DFT results

r2SCAN run on Li2Cd5O5 (space group C2/m) finished: atomic volume = 13.4 Å3/atom
r2SCAN run on TaZnGaAl (space group I-4m2) finished: atomic volume = 15.4 Å3/atom
HSE06+D3 run on Al6Te2Se3S (space group P3m1), +2% biaxial strain in the (0001) plane finished: atomic volume = 27.5 Å3/atom
r2SCAN+D3(BJ) run on C3H5N9 (space group P-1), P = 3 GPa finished: atomic volume = 8.4 Å3/atom; vs experiment: C3H5N9 (P-1) at ambient pressure: volume 9.92 Å³/atom (150 K, diffraction)